Computed values

Ba8Bi4Zr3O24 (I4/mmm) by r2SCAN + SOC => r2SCAN+SOC band gap 2.26 eV
C9H21O4P (P63) by r2SCAN + SOC => r2SCAN+SOC band gap 6.11 eV
Li4(OH)3Cl (P21/m) by r2SCAN + SOC => r2SCAN+SOC band gap 5.38 eV
C12H16N6O10 (P-1) by r2SCAN + SOC => r2SCAN+SOC band gap 2.82 eV
Na2TlBiSe4 (P2/m) by r2SCAN + SOC => r2SCAN+SOC band gap 0.13 eV
Rb2CaMgSb2 (P-4m2) by r2SCAN + SOC => r2SCAN+SOC band gap 1.55 eV
CaTiWO6 (P-31c) by r2SCAN + SOC => r2SCAN+SOC band gap 3.68 eV
Ag6MgF8 (R-3) by r2SCAN + SOC => r2SCAN+SOC band gap 0.98 eV
HgBr2 (P-3m1) by r2SCAN + SOC => r2SCAN+SOC band gap 1.90 eV [measured: HgBr2 (Cmc21): band gap = 3.3 eV]
C4H2F2N2O3 (P212121) by r2SCAN + SOC => r2SCAN+SOC band gap 3.69 eV
MgGaBO4 (Cmcm) by r2SCAN + SOC => r2SCAN+SOC band gap 3.67 eV
K5I4Cl (Immm) by r2SCAN + SOC => r2SCAN+SOC band gap 4.32 eV
Cs2KIrCl6 (Fm-3m) by r2SCAN + SOC => r2SCAN+SOC band gap 2.15 eV
TiRuZn4 (F-43m) by r2SCAN + SOC => r2SCAN+SOC band gap 0.00 eV
C10H9BrCuNS (P-1) by r2SCAN + SOC => r2SCAN+SOC band gap 2.11 eV
LiTl2AgTe2 (Ibam) by r2SCAN + SOC => r2SCAN+SOC band gap 0.80 eV